Calculated properties

compound & symmetry & case & functional & remark & result & observed \\
\hline
MgYAuGa & F-43m & +1% uniaxial strain along [110] & PBEsol & - & strain energy 0.630 meV atom⁻¹; uniaxial normal stress (compression negative) 0.952 GPa & - \\
hexagonal Ti$_{5}$Co & P6$_{3}$/mmc, hexagonal & - & r2SCAN & - & nearest-neighbour bond length d(Ti–Co) 2.43 Å; shortest Ti–Ti distance 2.62 Å & - \\
tetragonal Sc$_{3}$InS$_{6}$ & I4$_{1}$/amd, tetragonal & - & r2SCAN & - & crystal density 3.19 g/cc; energy relative to competing phases 13 meV atom⁻¹; cohesive energy per atom 5.03 eV per atom & - \\
R3m NiS(10-11) on Fm-3m Li2Se(111) & - & - & r2SCAN+rVV10 with HSE06 band edges & this method failed a lab check: a barrier's change between two metals on one substrate & Φ$_{Bn}$ 2.74 eV; Φ$_{Bp}$ 0.934 eV & - \\
Ba3AsN & P63/mmc & holes & HSE06 + spin-orbit coupling & - & Seebeck coefficient at 300 K and a carrier concentration of 1e+18 cm⁻³ 349 μV K⁻¹; Seebeck coefficient at 300 K and a carrier concentration of 1e+19 cm⁻³ 170 μV K⁻¹; Seebeck coefficient at 300 K and a carrier concentration of 1e+20 cm⁻³ 71 μV K⁻¹; Seebeck coefficient at 300 K and a carrier concentration of 1e+21 cm⁻³ 46 μV K⁻¹ & - \\
monoclinic InAlTe$_{3}$(010) & Cc, monoclinic & 6.4-Å-thick slab & PBEsol+D3(BJ) & - & E$_{vac}$ − E$_{CBM}$ 4.19 eV & - \\
hexagonal BaGeSb & P$\bar{6}$m2, hexagonal & - & r2SCAN+rVV10 & - & E$_{form}$ -0.68 eV per atom & - \\
monoclinic CoNi$_{2}$ & C2/m, monoclinic & - & r2SCAN + spin-orbit coupling & - & orbital moment μ$_{L}$ of Co for b-axis magnetisation 0.071 Bohr magnetons & - \\
tetragonal MgHfPd$_{2}$Cu$_{2}$Al$_{2}$ & P$\bar{4}$m2, tetragonal & - & r2SCAN & - & density of states at the Fermi level 0.38 per eV per atom & - \\
orthorhombic Na$_{2}$MgZnSbAs & Pmm2, orthorhombic & - & B1WC & - & computed energy gap 0.92 eV & - \\
ZnAlSiN3 & P21 & - & HSEsol & - & electron effective mass 0.34 mₑ & - \\
tetragonal MgOs$_{2}$O$_{6}$ & P4$_{2}$/mnm, tetragonal & - & r2SCAN & - & energy separation to the next valence band of the same spin 0.00 eV & - \\
orthorhombic CuSiO$_{3}$ & Pmma, orthorhombic & - & mBEEF & not the ground state & magnetization M 0.20 μB/atom & - \\
EuSn2I6 & R-3m & - & r2SCAN+rVV10 & - & in-plane (ab) hole effective mass 10 mₑ & - \\
Mg3Rh2In & Cmmm & - & r2SCAN & - & modulus of rigidity 27.9 GPa; Young modulus 76.2 GPa; Poisson's ratio ν 0.37; crystal density 6.42 g/cc; bulk modulus under hydrostatic loading 93.5 GPa; universal anisotropy index A^U 65 & - \\
monoclinic Ca$_{2}$Gd$_{2}$O$_{5}$ & C2/m, monoclinic & - & r2SCAN & - & max. atomic moment 6.85 Bohr magnetons; magnetisation μ$_{0M}$ 0.00 T; energy of the lowest non-ferromagnetic order relative to the ferromagnetic state -4 meV per magnetic atom & - \\
W3Al4 & I4/mmm & - & r2SCAN & - & interband imaginary permittivity ε″ at 0.5 eV 44; interband imaginary permittivity ε″ at 0.75 eV 29; interband imaginary permittivity ε″ at 1 eV 24; interband imaginary permittivity ε″ at 1.25 eV 20; interband imaginary permittivity ε″ at 1.5 eV 12; interband imaginary permittivity ε″ at 2 eV 13 & - \\
tetragonal ZrIr$_{4}$Ga$_{3}$ & P4/mmm, tetragonal & - & r2SCAN & - & gallium 4p occupation number per atom 2.2; occupied Ga 4p band centre relative to E$_{F}$ -4.83 eV & - \\
monoclinic Cd$_{3}$O$_{2}$Cl$_{2}$ & P2$_{1}$/c, monoclinic & electrons & HSE06 + spin-orbit coupling & - & maximum power factor divided by relaxation time at 300 K 2.1 ×10¹⁰ W/(m K² s); maximum power factor divided by relaxation time at 600 K 5.8 ×10¹⁰ W/(m K² s); maximum power factor divided by relaxation time at 900 K 10 ×10¹⁰ W/(m K² s) & - \\
orthorhombic La$_{3}$Au$_{9}$In$_{2}$ & Immm, orthorhombic & - & r2SCAN & - & indium 5s occupation number per atom 1.3; occupied In 5s band centre relative to E$_{F}$ -5.80 eV; indium 5p occupation number per atom 2.3; occupied In 5p band centre relative to E$_{F}$ -3.39 eV & - \\
Hf3Ti2In & Cmmm & - & r2SCAN & - & magnetization M 0.00 μB/atom & - \\
orthorhombic Li$_{2}$VCl$_{4}$ & Cmmm, orthorhombic & - & r2SCAN+U & - & elastic stiffness C11 45.6 GPa; elastic stiffness C12 16.2 GPa; elastic stiffness C13 11.8 GPa; elastic stiffness C22 47.6 GPa; elastic stiffness C23 14.8 GPa; elastic stiffness C33 66.4 GPa & - \\
wurtz-stannite Ag2HgGeS4 & Pmn21 & carriers: holes, per-atom: 0.1 & r2SCAN & - & superconducting T$_{c}$ at 0.1 holes/atom (r2SCAN) 0.4 K; anisotropic T$_{c}$ at a doping of 0.1 holes per atom (r2SCAN) 0.5 K; electron-phonon coupling strength calculated with r2SCAN at a hole concentration of 0.1 per atom 0.44; logarithmic average frequency of the Eliashberg function α²F(ω) from r2SCAN with 0.1 doped holes per atom 7.8 meV & - \\
orthorhombic Zr$_{6}$Rh$_{5}$Zn & Immm, orthorhombic & - & r2SCAN & - & spectral reflectance R(λ) at 450 nm 39 %; spectral reflectance R(λ) at 550 nm 48 %; spectral reflectance R(λ) at 633 nm 57 %; spectral reflectance R(λ) at 650 nm 58 % & - \\
cinnabar (HgS) & P3$_{2}$21, trigonal & - & rev-vdW-DF2 & - & V/N 24.6 Å³ per atom & volume = 23.55 Å³/atom (diffraction) \\
rhombohedral Pa$_{4}$AmO$_{10}$ & R$\bar{3}$m, rhombohedral & - & r2SCAN & - & μ_Am 5.66 Bohr magnetons & - \\
orthorhombic ordered K$_{0.75}$Li$_{0.25}$Si & Pnma, orthorhombic & - & r2SCAN & - & root-mean-square displacement of K along one axis at 298 K 0.182 Å; root-mean-square displacement of Li along one axis at 298 K 0.183 Å; root-mean-square displacement of Si along one axis at 298 K 0.146 Å & - \\
cotunnite-type MnF$_{2}$(001) & Pnma, orthorhombic & 13.7-Å-thick slab & PBEsol+DMFT & not the ground state & highest long-lived on-site d-electron moment in the paramagnetic (PM) phase 4.923 Bohr magnetons; max. instantaneous d moment 4.930 Bohr magnetons & - \\
niobium diselenide (0001)/silica(001) [P4$_{1}$2$_{1}$2] & - & - & r2SCAN+rVV10 & - & shortest nearest-neighbour distance across the interface 1.79 Å; interface dipole Δ -1.60 eV & - \\
Y6IrI10 & P-1 & - & r2SCAN+rVV10 & - & μ_Ir -0.05 Bohr magnetons & - \\
trigonal LaYPt$_{2}$Si$_{2}$ & P$\bar{3}$m1, trigonal & - & r2SCAN & - & electric field gradient V$_{zz}$ at Si 1.45 ×10²¹ V/m²; (V$_{xx}$ − V$_{yy}$)/V$_{zz}$ at the Si site 0.00 & - \\
BaScAgSe3 & P21/m & +1.6% biaxial strain in the (001) plane & HSE06 & - & computed direct band gap 1.681 eV & - \\